Simulation summary

Compound & Space group & Case & expt. & Method & Remark & Result \\
\hline
SiSb & P-6m2 & - & - & DFT-r2SCAN & - & cell volume per atom 32.9 Å³ per atom \\
GaBi & P-1 & - & - & r²SCAN+rVV10 & - & cell volume per atom 27.5 Å³ per atom \\
Ru$_{2}$TaSn & I4/mmm & - & - & DFT-r2SCAN & - & Re ε$_{r}$ at 633 nm wavelength 24; Im(ε) at 633 nm 20 \\
ZrS & P6$_{3}$/mmc & - & - & RPA@r²SCAN & doubtful: it includes the strain energy of another functional's geometry & enthalpy of formation -1.82 eV/atom \\
stannite CuZn2InS4 & I-42m & (100) surface, 10.8 Å film & - & HISS & - & theoretical bandgap 2.90 eV \\
BaSrZnSe3 & Pnma & - & - & r²SCAN+rVV10 & - & enthalpy of formation -1.86 eV/atom \\
LaCoSi & P4/nmm & - & - & r²SCAN+rVV10 & - & net spin moment 0.00 μB per atom \\
Zr$_{4}$SiC$_{2}$Sb & P-6m2 & - & - & DFT-PBEsol & - & lowest ω$_{opt}$(Γ) (< 0 if imaginary) 81.27 cm^-1 \\
Ni$_{2}$S & C2/c & - & - & DFT-r2SCAN & - & ε″ (interband, 0.5 eV) 39; ε″ (interband, 0.75 eV) 33; ε″ (interband, 1 eV) 30; ε″ (interband, 1.25 eV) 25; ε″ (interband, 1.5 eV) 20; ε″ (interband, 2 eV) 21 \\
BiZrO$_{4}$ & P-1 & - & - & DFT-r2SCAN & - & m$_{h}$* (17° from b*) 3.3 m_0; hole mass 17° off the c-axis 4.6 m_0; m$_{h}$ at 15° to the (100) plane normal 6.7 m_0 \\
Tl2CrHf2S6 & C2/m & - & - & DFT-r2SCAN & - & thallium electric field gradient (V$_{zz}$) -10.2 ×10²¹ V/m²; η$_{Q}$(Tl) 0.20; chromium electric field gradient (V$_{zz}$) 6.57 ×10²¹ V/m²; η$_{Q}$(Cr) 0.24; Cr quadrupolar coupling constant C$_{Q}$ (absolute value) 23.8 MHz; highest Cr NQR frequency 12.0 MHz \\
Sr$_{3}$Pt$_{2}$Zn$_{3}$ & Cmcm & - & - & DFT-r2SCAN & - & electronic DOS at the Fermi energy 0.51 per eV per atom \\
TiTaMo4 & Cmmm & - & - & DFT-r2SCAN & - & DOS at E$_{F}$ with SOC 0.53 per eV per atom \\
ScAg2Sn & Pmmn & - & - & DFT-r2SCAN & - & single-crystal elastic constant C44 22.7 GPa; single-crystal elastic constant C55 32.2 GPa; single-crystal elastic constant C66 37.8 GPa \\
M'-LuTaO4 & P2/c & Ti on Ta's site, in the growth that favours it most & - & r²SCAN with HSE06 band edges & - & formation energy in the +1 charge state with the Fermi level at the valence band maximum 0.80 eV; formation energy in the 0 charge state with the Fermi level at the valence band maximum 1.54 eV; formation energy in the -1 charge state with the Fermi level at the valence band maximum 2.71 eV; formation energy in the -2 charge state with the Fermi level at the valence band maximum 8.03 eV \\
InTe & P63/mmc & - & InTe (P63/mmc): band gap 2.1 eV (film, 1 layer, scanning tunnelling spectroscopy) & GW (G0W0@r²SCAN) & - & theoretical minimum direct energy gap 1.32 eV; renormalisation factor Z at the valence-band maximum 0.77; QP weight at the CBM 0.79; theoretical E$_{g}$^SOC 1.16 eV; theoretical min. direct gap (incl. SOC) 1.23 eV \\